{"formula": "sodium selenoantimonate", "sg": "I-42m, No. 121", "lab value": "Na3SbSe4 (I-43m): volume 26.38 Å³/atom (diffraction)", "xc": "DFT (PBEsol)", "V/N [Å³/atom]": 32.6}
{"formula": "K-dawsonite (potassium aluminum carbonate hydroxide)", "xc": "r2SCAN meta-GGA", "main component Vzz of the EFG tensor at K [×10²¹ V/m²]": 2.46, "asymmetry parameter η of the K EFG tensor": 0.20, "K quadrupolar coupling constant CQ (absolute value) [MHz]": 3.59, "frequency of the uppermost K NQR line [MHz]": 1.81, "main component Vzz of the EFG tensor at Al [×10²¹ V/m²]": 1.14, "asymmetry parameter η of the Al EFG tensor": 0.60}
{"formula": "MgPt12B4", "sg": "Im-3, No. 204", "xc": "r2SCAN meta-GGA", "reflection dip wavelength λ_dip [nm]": 440, "dip reflectance [%]": 44}
{"formula": "TiNbCo6", "sg": "P-6m2, No. 187", "case": "W atom occupying a Nb lattice site, 1 in 6", "xc": "r²SCAN+SOC", "average DOS within approximately ±0.4 eV of the Fermi level [states/eV per atom]": 1.023}
{"formula": "cubic perovskite thallium manganese chloride", "case": "Cu atom occupying a Mn lattice site, 1 in 6", "xc": "DFT (PBEsol)", "total spin magnetic moment of the cell [Bohr magnetons]": 4, "maximum site-projected spin moment [Bohr magnetons]": 4.232}
{"formula": "a-SiO2–BaO (63 mol% SiO2, 37 mol% BaO)", "xc": "r²SCAN+rVV10", "remark": "a learned potential made the glass; this method failed its lab check; its conductivities tend to be low", "thermal conductivity (Allen-Feldman, 300 K) [W/mK]": 0.516, "thermal diffusivity α at room temperature [mm²/s]": 0.289}
{"formula": "Sr2WO5", "sg": "Pnma", "xc": "r2SCAN meta-GGA", "elastic tensor component C11 [GPa]": 148, "elastic tensor component C12 [GPa]": 53.9, "elastic tensor component C13 [GPa]": 66.0, "elastic tensor component C22 [GPa]": 207, "elastic tensor component C23 [GPa]": 74.6, "elastic tensor component C33 [GPa]": 199}
{"formula": "LuGeSe3", "sg": "P-31m, No. 162", "xc": "r²SCAN+rVV10", "V/N [Å³/atom]": 26.4}
{"formula": "LaRu2SiP", "sg": "I4mm, No. 107", "xc": "r2SCAN meta-GGA", "main component Vzz of the EFG tensor at La [×10²¹ V/m²]": -11.5, "asymmetry parameter η of the La EFG tensor": 0.00, "La quadrupolar coupling constant CQ (absolute value) [MHz]": 57.5, "frequency of the uppermost La NQR line [MHz]": 12.3, "main component Vzz of the EFG tensor at Ru [×10²¹ V/m²]": 2.65, "asymmetry parameter η of the Ru EFG tensor": 0.28}
{"formula": "PbAs2I8", "sg": "P-1, No. 2", "xc": "r²SCAN+rVV10", "per-atom electron population of the occupied I(5p) states": 5.1, "centroid of the occupied I 5p PDOS (E_VBM = 0) [eV]": -1.76}
{"formula": "TbNiSb2", "sg": "P4/nmm", "xc": "r2SCAN meta-GGA", "unscreened Drude plasma energy [eV]": 4.21, "minimum unscreened ħω_p over polarizations [eV]": 2.53, "lowest plasmon energy ħω_pl [eV]": 16.19, "quasi-static Q_LSPR (−ε1/ε2) at 633 nm": 0.18, "absorptance averaged over the solar spectrum in the opaque limit [%]": 40, "luminous transmittance of a 10 nm thick film [%]": 36}
{"formula": "CuAlS2(103) [I-42d]/Na3Sb(10-10) [P63/mmc] heterostructure", "xc": "r²SCAN+rVV10 with HSE06 band edges", "valence band offset Ev(CuAlS2) − Ev(Na3Sb) [eV]": -1.66, "conduction band offset Ec(CuAlS2) − Ec(Na3Sb) [eV]": 0.58}
{"formula": "La2RuZn2", "sg": "C2/m", "xc": "r2SCAN meta-GGA", "per-atom electron population of the occupied La(5d) states": 2.4, "La 5d-band center vs. EF (occupied states) [eV]": -1.86, "per-atom electron population of the occupied La(4f) states": 0.2, "La 4f-band center vs. EF (occupied states) [eV]": -1.44, "per-atom electron population of the occupied Ru(4d) states": 7.6, "Ru 4d-band center vs. EF (occupied states) [eV]": -1.82}
{"formula": "Ti2Ge", "sg": "P4/nmm, No. 129", "xc": "DFT (PBEsol)", "lowest zone-centre optic mode frequency (negative when imaginary) [1/cm]": 121.6}
{"formula": "ScCu2Zn10", "sg": "Fmmm, No. 69", "xc": "r2SCAN meta-GGA", "modulus of elasticity in shear [GPa]": 50.1, "Young's modulus [GPa]": 130, "lateral contraction ratio ν": 0.29, "mass per unit volume [g cm⁻³]": 7.41, "inverse volume compressibility [GPa]": 105, "universal anisotropy index A^U": 0.33}
{"formula": "Ni2Zn3Sn2", "sg": "P63/mmc, No. 194", "case": "neutral Zn vacancy defect (9-fold site), 42-atom cell", "xc": "HSE06 hybrid DFT", "average DOS within approximately ±0.4 eV of the Fermi level [states/eV per atom]": 0.236}